| compound | symmetry | method | pressure shift rate of the highest-frequency vibrational mode [cm-1/GPa] | mode Grüneisen parameter γ of the highest optical phonon | minimum mode Grüneisen parameter γ_min (ω ≥ 50 cm-1) | B0 [GPa] | experiment |
|---|---|---|---|---|---|---|---|
| 2H-strontium nickelate | - | r2SCAN+U | 5.1 | 0.80 | 0.11 | 106 | - |
| CaSnO3 (calcium tin oxide) | R-3 | DFT-r2SCAN | 5.3 | 1.15 | 0.6 | 134 | CaSnO3 (Pnma): bulk modulus 163 GPa (high-pressure diffraction) |